DFT results

[r²SCAN+rVV10] PI3 (phosphorus triiodide) [R3]: ferroelectric double-well depth = 85.6 meV per atom, polarization switching barrier = 85.6 meV per atom
[PBEsol] LaGa2 [P6/mmm]: near-Fermi-level density of states (DOS, window half-width ≈ 0.2 eV) = 0.566 states/eV per atom, mean Fermi speed = 4.481 10⁵ m/s, G_VRH = 56.40 GPa, E_Hill = 134.8 GPa, C11 = 164.9 GPa, C12 = 41.30 GPa
[r²SCAN] PdSiS [P2_13]: theoretical density = 5.61 g/cm3, cohesive energy = 4.43 eV/atom
[r²SCAN with spin-orbit coupling] AgBiSe2 (silver bismuth selenide) [P-3m1], temperature: 300, doping: 20: electron m*_cond at n = 10²⁰ cm⁻³ and 300 K = 0.32 m_0, power factor S²σ at optimal electron doping at 300 K for a relaxation time of 10 fs = 4.7 μW/(cm K²), best-axis power factor S²σ at optimal electron doping at 300 K for a relaxation time of 10 fs = 8.9 μW/(cm K²), hole m*_cond at p = 10²⁰ cm⁻³ and 300 K = 0.46 m_0, p-type PF_max (300 K, τ = 10 fs) = 29.5 μW/(cm K²), peak thermoelectric power factor (PF) for holes along the most favourable axis at 300 K with a constant relaxation time of 10 fs = 29.7 μW/(cm K²)
[r²SCAN] LaCuH3 [Pm-3m]: maximum local moment m_max = 0.20 μB, magnetization = 0.15 T, absolute spin polarisation at the Fermi level = 24 %, energetic preference for ferromagnetism over the lowest-lying alternative ordering = 30 meV per magnetic atom
[r²SCAN] PbGeS3 [Cmce]: formation enthalpy = -0.5 eV/atom
[PBE] LiCaYMg [F-43m]: theoretical density = 2.31 g/cm3, signed distance to the hull of all other phases (positive above) = 83 meV per atom, cohesive energy = 2.28 eV/atom, total DOS at the Fermi energy = 1.00 per eV per atom
[r²SCAN+rVV10] Ba2MnPt3 [P6_3/mmc]: theoretical density = 11.73 g/cm3, signed distance to the hull of all other phases (positive above) = 145 meV per atom, cohesive energy = 5.05 eV/atom, total DOS at the Fermi energy = 0.48 per eV per atom
[PBEsol] MgCaO2 [R-3m], +2% biaxial strain in the (11-20) plane: reciprocal of the direction-averaged inverse hole effective mass = 0.887 m_0, strain energy Es = 7.292 meV per atom, half-trace of the in-plane stress tensor (compression negative) = 5.244 GPa
[r²SCAN] KTl(SeH)2 [I4/m]: computed smallest valence-to-conduction band separation at the same k-point = 2.13 eV
[HSE06] Rb2HgNiCl6 [I4/mmm]: maximum local moment m_max = 1.68 μB, magnetization = 0.00 T, energetic preference for ferromagnetism over the lowest-lying alternative ordering = -34 meV per magnetic atom
[r²SCAN] Gd6PtAg2 [P-62m]: modulus of rigidity (G) = 19 GPa, Young modulus = 50 GPa
[a Pourbaix diagram (r²SCAN, with tabulated energies of ions and oxides)] NaHoIn6 [P4/mmm], pH: 7: aqueous decomposition free energy ΔG_pbx at 1.23 V and pH 7 = 4.69 eV/atom, fraction of non-O, non-H atoms dissolved or released as gas at pH 7 and 1.23 V = 25 %, V(O-containing solid products)/V(parent) at pH 7, E = 1.23 V = 1.9
[PET-OMAD-S (machine-learned potential)] ordered GaSb0.5P0.5 [P-4m2]: polycrystalline transverse sound velocity = 2.597 km/s, Debye characteristic temperature from elastic data = 298.0 K
[HSE06] Cu2ZrSeS2 [Pmma]: formation enthalpy = -1.0 eV/atom
[PBE+D3(BJ)] 2H-WSSe: cell volume per atom = 19 Å³ per atom